La3TiSb5 (P63/mcm): theory against experiment

Lattice constant c
- calculated, GGA-PBEsol: 6.226 Å
- calculated, r²SCAN: 6.333 Å
- measured: 6.278 Å (295 K, powder X-ray diffraction)

Debye temperature
- calculated, r²SCAN+rVV10: 249 K
- measured: 223 K (calorimetric, relaxation calorimetry)

Lattice constant a
- calculated, r²SCAN: 9.605 Å
- calculated, GGA-PBEsol: 9.429 Å
- measured: 9.532 Å (295 K, powder X-ray diffraction)

Heat capacity at 300 K
- calculated, PBEsol, quasi-harmonic to first order, at constant pressure, with the electrons' part, if any: 224.1 J/(K mol La3TiSb5)
- calculated, a learned potential, quasi-harmonic to first order, at constant pressure, on a structure that the potential relaxed and DFT didn't: 222.3 J/(K mol La3TiSb5)
- measured: 224 J/(mol K) (heat capacity, single crystal, 300 K, relaxation calorimetry)